Computed values

HSE06 with spin-orbit coupling predicts that Bi2O2Se [I4/mmm] (on the r2SCAN structure) has a calculated least direct gap of 1.68 eV.
HSE06 gives TiHfK₂O₅ [Cmc2₁] a calculated least direct gap of 5.41 eV, a calculated band gap with spin-orbit coupling of 5.38 eV and a calculated least direct gap with spin-orbit coupling of 5.40 eV.
r2SCAN gives Sc₂CaSrO₅ [P2₁/c] a calculated least direct gap of 3.56 eV.
HSE06 gives Mn₂Sr₅N₆ [C2/c] a calculated least direct gap of 1.59 eV.
HSE06 predicts that AgLi₂AsS₄ [I4̄2m] has a calculated least direct gap of 2.96 eV and a calculated band gap with spin-orbit coupling of 2.54 eV.
HSE06 gives BaScAsH2 [Cmcm] a calculated least direct gap of 0.47 eV, a calculated band gap with spin-orbit coupling of 0.44 eV and a calculated least direct gap with spin-orbit coupling of 0.44 eV.
When Sr3AlSb3 (Cmce) is measured, the band gap is 0.7 eV. r²SCAN+rVV10 gives Sr3AlSb3 [Cmce] a calculated least direct gap of 0.80 eV and a calculated band gap with spin-orbit coupling of 0.62 eV.
r2SCAN predicts that KSO₃Cl [Pnma] has a calculated least direct gap of 4.85 eV.
HSE06 predicts that Sr3TiNb4O15 [Pc] has a calculated least direct gap of 4.10 eV and a calculated band gap with spin-orbit coupling of 3.61 eV.
GW (G0W0@r²SCAN) predicts that Ta₂Sn₂O₇ [Fd3̄m] has a calculated least direct gap of 2.78 eV, a quasiparticle weight at valence top of 0.76, a quasiparticle weight at conduction bottom of 0.77, a calculated band gap with spin-orbit coupling of 2.59 eV and a calculated least direct gap with spin-orbit coupling of 2.61 eV.
HSE06 predicts that Tl2Cu3RhF12 [C2/m] has a calculated least direct gap of 1.57 eV.
HSE06 gives ZnAg₂SiSeS₃ [Cm] a calculated least direct gap of 2.18 eV and a calculated band gap with spin-orbit coupling of 2.05 eV.
HSE06 gives GeCl₄ [P2₁/c] a calculated least direct gap of 5.67 eV and a calculated band gap with spin-orbit coupling of 5.62 eV.
HSE06 gives VMgAgCl₆ [P3̄1c] a calculated least direct gap of 2.63 eV.
As measured, Fe4NiMgO8 (alloy, Fd-3m) has a band gap of 1.92 eV (nanostructure, UV-visible spectroscopy). HSE06 predicts that Fe₄NiMgO₈ [C2/m] has a calculated least direct gap of 3.19 eV.
GW (G0W0@r²SCAN) gives Sr₃Si₂As₄ [C2/c] a calculated least direct gap of 1.85 eV, a quasiparticle weight at valence top of 0.77, a quasiparticle weight at conduction bottom of 0.79, a calculated band gap with spin-orbit coupling of 1.82 eV and a calculated least direct gap with spin-orbit coupling of 1.82 eV.